Computed values

AM05 gives Ga₄Se₄TeS (Imm2) (SL with (m, n) = (1, 1)) a harmonic mean of the directional hole effective masses of 0.451 m_e.
hybrid DFT (HSE06) gives the (100) surface of Hf3Si2 (P4/mbm) (7.0 Å film) a calculated VBM–CBM gap of 0.00 eV.
In the lab, MnS2 (Pa-3) shows a volume of 18.76 Å³/atom (diffraction). r2SCAN+rVV10 gives MnS₂ (manganese disulphide) (R3̄m) a mean atomic volume of 18.7 A^3/atom.
DFT (r2SCAN) predicts that nickel in an interstitial position in glassy O-Ta (28.6 at.% Ta, balance O) (⟨…⟩ over sites) (remark: the same calculation in HSE06 failed its lab check; a learned potential made the glass) has a (3+/2+) triple donor level above the valence band of 0.52 eV, a (2+/1+) double donor level above the valence band of 2.45 eV and a (1+/0) donor level above the valence band of 3.28 eV.
DFT (r2SCAN) gives V₆CrSn (Pm3̄) a reflectivity (450 nm) of 56 %, a reflectivity (550 nm) of 62 %, a reflectivity (633 nm) of 63 % and a reflectivity (650 nm) of 63 %.
DFT (r2SCAN) gives BaGa₄ (I4/mmm) a real part of the relative permittivity at 633 nm of 0.22 and an imaginary part of the dielectric constant at a wavelength of 633 nm of 26.
DFT (r2SCAN) predicts that Ti3MnNi2Ga3 (P-62m) has a magnetization M of 0.08 μB per atom.
DFT (r2SCAN) gives Ca₆MgAl (I4/mmm) a real part of the relative permittivity at 633 nm of -7.9 and an imaginary part of the dielectric constant at a wavelength of 633 nm of 5.0.